Calculated properties

With HSE06, we obtain for a Ga(Mg) center in orthorhombic GaMg2SbN4 [Pmn21] a charge-state transition level (+1/0) referenced to the VBM of 2.61 eV and a charge-state transition level (+1/0) under the CBM of 0.03 eV.
With r²SCAN+rVV10, we obtain for monoclinic C14H14Cl2N4Pb [P2/c] an avg. Bader vol. (Pb) of 23.6 Å3, an avg. Bader vol. (C) of 10.3 Å3, an avg. Bader vol. (N) of 14.7 Å3, an avg. Bader vol. (H) of 6.5 Å3 and an avg. Bader vol. (Cl) of 33.9 Å3.
Calculations on electrons in Ba9Ge4O [I4/m] with HSE06 with spin–orbit coupling yield a maximum S²σ/τ at room temperature of 5.2 ×10¹⁰ W/(m K² s), a maximum S²σ/τ at 600 K of 15 ×10¹⁰ W/(m K² s) and a maximum S²σ/τ at 900 K of 22 ×10¹⁰ W/(m K² s).
With r²SCAN+rVV10 with HSE06 band edges, we obtain for CoAl(110) on Al-ended LiAlO2(101) (γ-LiAlO2 structure) a barrier height Φ_Bn of 2.86 eV.
Calculations on trigonal Sn3HfS6Se2 [P3m1] (ε_biax = +3% in the (10-10) plane, all other strains zero) with HSE06+D3 yield a mean nearest-neighbour distance of 2.577 Å, a shortest bond length from Hf to its first coordination sphere of 2.544 Å and a longest Hf bond length in the first coordination shell of 2.570 Å.
Calculations on P on Si's site in Mg2Al4Si5O18 [Cccm] (site 4a at 0 0 0.25) with r²SCAN with HSE06 band edges yield a 0–0 transition energy for hole capture starting from charge state -1 of 5.32 eV, a relaxation energy for hole capture in charge state -1 of 1.83 eV, an average phonon energy for hole capture in charge state -1 of 74 meV, a lower bound on the electron–phonon coupling strength (Huang–Rhys S) for hole capture at defect charge -1 of 24.7, a classical barrier for nonradiative hole capture in charge state -1 of 1.66 eV and a luminescence band maximum for radiative capture of a hole by the defect with charge -1 of 3.49 eV.
Calculations on tetragonal CuBa2Si2O7 [P-421m] with r²SCAN and HSE06 yield an elastic stiffness C11 of 166 GPa, an elastic stiffness C12 of 77.6 GPa, an elastic stiffness C13 of 62.7 GPa, an elastic stiffness C33 of 120 GPa, an elastic stiffness C44 of 39.5 GPa and an elastic stiffness C66 of 56.1 GPa.
With r²SCAN+rVV10, we obtain for trigonal Bi2La3S [P-3m1] a shear modulus of 34.4 GPa, an elastic modulus (E) of 87.0 GPa, a Poisson ratio of 0.26, a volumetric mass density of 7.41 g/cm3, a bulk modulus of 61.4 GPa and a universal anisotropy of 1.6.
Calculations on monoclinic ZnCuIr2 [C2/m] with r2SCAN yield a number of electrons in occupied 5d states per Ir atom of 8.1, an E_F-referenced center of mass of the occupied Ir 5d partial DOS of -3.04 eV, a number of electrons in occupied 3d states per Cu atom of 9.7, an E_F-referenced center of mass of the occupied Cu 3d partial DOS of -2.85 eV, a number of electrons in occupied 3d states per Zn atom of 10 and an E_F-referenced center of mass of the occupied Zn 3d partial DOS of -7.39 eV.
With r2SCAN, we obtain for monoclinic Mg4CaS5 [C2/m] a shear modulus of 51.1 GPa, an elastic modulus (E) of 125 GPa, a Poisson ratio of 0.22, a volumetric mass density of 2.64 g/cm3, a bulk modulus of 74.2 GPa and a universal anisotropy of 0.00.
Calculations on monoclinic Pt6Rh2Nb [C2/m] with r2SCAN yield a cohesive energy E_c including the spin-orbit interaction of 5.64 eV per atom.
Calculations on beta-AuSe [C2/m] with optB86b-vdW yield a mean atomic volume of 23.2 Å3/atom. When it is measured, the volume is 23.02 Å³/atom (diffraction).
With r²SCAN+rVV10, we obtain for KLuSe2 [R-3m] a m_e* (DOS) of 1.3 m_e, a N_C (300 K) of 3.9e+19 cm^-3, a ΔE to next CB of 2.38 eV, a hole mass of 0.65 m_e, a density of states effective mass of holes of 1.3 m_e and a valence band effective density of states N_v at room temperature of 3.8e+19 cm^-3.
Calculations on La(111)/WB(112) with r²SCAN+rVV10 yield a W_sep of 3.17 J m-2, a min(W_sep, 2γ_metal) of 1.70 J m-2, an equilibrium contact angle of 0 degrees and an interfacial distance of 2.22 Å.
With r²SCAN+rVV10, we obtain for trigonal CdAs2O6(10-11) on cubic K2Se(110) a W_sep of 0.807 J m-2, a shortest interfacial contact distance of 2.43 Å and an interface dipole of 2.36 eV.
With r²SCAN+rVV10, we obtain for C3H16F7N [P63] an avg. Bader vol. (C) of 9.4 Å3, an avg. Bader vol. (H) of 3.9 Å3, an avg. Bader vol. (N) of 8.3 Å3 and an avg. Bader vol. (F) of 18.2 Å3.
With PET-MAD-S 1.6 (machine-learned potential), we obtain for a monoclinic GaCu2Ca2(010) slab [C2/c] (11.1 Å thick) a surface energy γ of 0.93 J m-2.
With r2SCAN, we obtain for Ba3InGaSi2 [Imm2] a bulk modulus B_0 of 37 GPa.
With r²SCAN+rVV10, we obtain for Im-3m Ta(110) on P63/mmc Hf(0001) a W_sep of 4.41 J m-2, a shortest interfacial contact distance of 2.77 Å and a contact potential difference V_CPD of 0.429 eV.
With r²SCAN with HSE06 band edges, we obtain for a V(O) center in tetragonal Sn3O4 [P42/mbc] (Wyckoff position 8g (0.33, 0.83, 0.25), chemical potential limit giving the lowest defect formation energy) a defect formation energy at mid-gap of 1.37 eV.
Calculations on AuAg [P-6m2] with PET-OMAD-S (machine-learned potential) (remark: without LO-TO splitting) yield a top zone-centre optical mode of 143 cm-1.
Calculations on tetragonal AgCuSc2 [P4/mmm] with r2SCAN yield a bulk modulus B_0 of 92 GPa.
With r²SCAN with spin–orbit coupling, we obtain for electrons in the conduction band of monoclinic SnHgCu2Te2Se2 [C2] (remark: The undoped crystal's own electrons and holes change the coefficient by 10 μV/K or more up to 10¹⁹ per cm³ at 300 K, up to 10¹⁹ at 600 K and up to 10²⁰ at 900 K, and the second set's often at heavier doping and lower temperature too. Those values hang on the overlap, and on giving electrons and holes the same relaxation time. r2SCAN can close a real gap. HSE06 gives these bands a gap of 0.27 eV) a maximum S²σ/τ at room temperature of 3.7 ×10¹⁰ W/(m K² s), a maximum S²σ/τ at 600 K of 11 ×10¹⁰ W/(m K² s) and a maximum S²σ/τ at 900 K of 19 ×10¹⁰ W/(m K² s).
Calculations on monoclinic AuCuSe2S2 [P21/m] with r2SCAN yield a number of electrons in occupied 3p states per S atom of 4.4 and a centroid of the occupied S 3p PDOS (E_VBM = 0) of -4.00 eV.